Simulation summary

[r2SCAN] LaY2C6 (C2/m): C46 = 27.1 GPa
[r2SCAN+rVV10] KGaZrCl6 (P4_2nm, No. 102): electron eff. mass (ab plane) = 9.8 m_e, electron effective mass along c = 6.2 m_e
[PBEsol] SmNiGa4 (Cmcm, No. 63): bulk modulus B_0 = 97 GPa
[r2SCAN] TbRhIn5 (P4/mmm, No. 123): bare conduction-electron plasma energy E_p = 4.92 eV, minimum principal-axis bare plasma energy ħω_p,min = 4.17 eV, lowest plasmon energy = 12.38 eV, localized surface plasmon resonance quality factor −ε_1/ε_2 at 633 nm = 0.02, solar absorptance of an opaque sample = 39 %, visible light transmission (VLT) through a 10 nm film = 18 %
[r2SCAN] ErCo4B4 (P42/nmc): B quadrupolar coupling constant C_Q (absolute value) = 0.544 MHz, highest pure quadrupole resonance frequency of boron = 0.281 MHz
[HSE06] Cu(SCN)2 (copper(II) thiocyanate) (P-1, No. 2): max abs(m) in Cu atomic spheres = 0.61 μ_B [experimental value: ordered moment 0.3 μB (triclinic chain structure, for Cu, 1.4 K, powder neutron diffraction)]
[r2SCAN] Na2MgRhO4 (P2/m): calculated full band gap of the gapped spin channel = 2.09 eV
[r2SCAN with HSE06 band edges] tetragonal BaO2 (I4/mmm), N on O's site: unpaired electron count at charge +1 = 0.00, unpaired electron count at charge 0 = 1, unpaired electron count at charge -1 = 0.00
[r2SCAN+rVV10] Li(111)/NiSi2(111) interface: ideal work of separation (W_sep) = 2.21 J/m², d_min (film–substrate) = 2.43 Å, ΔΦ (Li relative to NiSi2) = -1.77 eV
[r2SCAN] FePd4Ag2 (R-3m, No. 166): largest local spin moment inside an integration sphere = 3.32 μ_B
[r2SCAN with HSE06's shift] amorphous tantalum lanthanum oxide (La/(Ta+La) = 0.18) (remark: a learned potential made the glass): calculated Tauc gap energy E_T = 4.779 eV, index of refraction (n) for 633 nm light = 2.092
[r2SCAN] Ra5CmO6 (C2/m, No. 12): average volume per atom = 21.7 Å^3/atom
[r2SCAN] LaCu2AlS4 (I222, No. 23): S-site V_zz = -3.22 ×10²¹ V/m², electric field gradient asymmetry η at the sulfur nucleus = 0.67, S quadrupolar coupling constant C_Q (absolute value) = 5.40 MHz, highest pure quadrupole resonance frequency of sulfur = 2.90 MHz
[r2SCAN] GdRhIn (P-62m, No. 189): reflectance (λ = 450 nm) = 54 %, reflectance (λ = 550 nm) = 50 %, reflectance (λ = 633 nm) = 50 %, reflectance (λ = 650 nm) = 49 %
[revTPSS] W2Mo2Se5Te3 (P3m1, No. 156): conduction-band effective mass = 0.77 m_e
[r2SCAN+rVV10] C7H6ClNO2 (P-1, No. 2): conduction-band effective mass = 7.50 m_e